First-principles data

formula  space group  case  experiment  functional  result
thortveitite-type lutetium disilicate  -  -  linear thermal expansion coefficient 5.4 10⁻⁶/K (polycrystal, 295 to 1523 K, dilatometry up to 1250 °C)  DFT (r2SCAN)  mean α_L (200 K) 1.1 ppm/°C; mean α_L (300 K) 2.0 ppm/°C; mean α_L (400 K) 2.6 ppm/°C; mean α_L (500 K) 3.0 ppm/°C; mean α_L (700 K) 3.4 ppm/°C; mean α_L (1000 K) 3.7 ppm/°C
Zn3In2O6  R3m  +3% biaxial strain in the (0001) plane, other dimensions held  -  hybrid DFT (HSE06)  lowest zone-center optical phonon frequency (negative if imaginary) 58.34 cm-1
greenockite (cadmium monosulfide)  -  (21-30) surface plane, CdS termination above CdS  -  r2SCAN+rVV10  surface energy σ 0.6 J/m2
CuGa4IrSc2  Amm2, no. 38  -  -  DFT (r2SCAN)  Sc 3d partial density of states at the Fermi level per eV per Sc atom 0.63; Ir 5d partial density of states at the Fermi level per eV per Ir atom 0.33; Cu 3d partial density of states at the Fermi level per eV per Cu atom 0.079; Ga 4s partial density of states at the Fermi level per eV per Ga atom 0.023; Ga 4p partial density of states at the Fermi level per eV per Ga atom 0.22
NASICON-type O24P6SrZr4  -  -  -  hybrid DFT (HSE06)  calculated energy gap 6.4 eV
Ca2(BO3)(OH)·H2O  P1  -  -  DFT (r2SCAN)  E_hull 57 meV per atom; cohesion energy 5.13 eV/atom; mass per unit volume 2.42 g/cc
GdO12Ta4  Pm, no. 6  -  -  DFT (r2SCAN)  electric field gradient V_zz at Gd 10.7 ×10²¹ V/m²; Gd-site field-gradient asymmetry parameter 0.07; magnitude of C_Q(Gd) 328 MHz; position of the highest-frequency peak in the gadolinium NQR spectrum 164 MHz
RbMgPO4·6H2O  Pmn2_1, no. 31  -  -  r2SCAN+rVV10  electron effective mass along a 0.49 m_0; electron m* (∥ c) 0.50 m_0; electron effective mass along b 0.51 m_0